Simulation summary

Formula & Symmetry & Case & Functional & Remark & Highest zone-center phonon frequency [cm-1] & experimental value \\
\hline
intermetallic Ta₂VRh & P4/mmm, No. 123 & - & r2SCAN meta-GGA & without LO-TO splitting & 286 & - \\
B20 cobalt monosilicide & - & -1.5% [111] uniaxial strain & vdW-DF2 & without LO-TO splitting & 400 & unstrained CoSi (B20 cubic, P213): highest zone-centre phonon = 423.4 cm⁻¹ (single crystal, 40 K, inelastic neutron scattering) \\
GaSbAs₂ & R3̄m, No. 166 & using the GaAlAs₂ cell parameters & DFT (PBEsol) & without LO-TO splitting & 210 & - \\
W4MoN5 & P-6m2 & - & MACE-MPA-0 (machine-learned potential) & without LO-TO splitting & 582 & - \\
lutetium tantalate & P2₁/c, No. 14 & - & r2SCAN meta-GGA & without LO-TO splitting & 869 & - \\
intermetallic TiMoRuCo₃ & R3m, No. 160 & - & PET-OMat-S (machine-learned potential) & without LO-TO splitting & 363 & - \\
Na₄Fr₄Te₃Se & I4mm, No. 107 & +3% [110] uniaxial strain & PET-MAD-S 1.6 (machine-learned potential) & without LO-TO splitting & 183 & - \\
SnIrF6 & R-3 & on the lattice of PbIrF6 & r2SCAN meta-GGA & without LO-TO splitting & 471 & - \\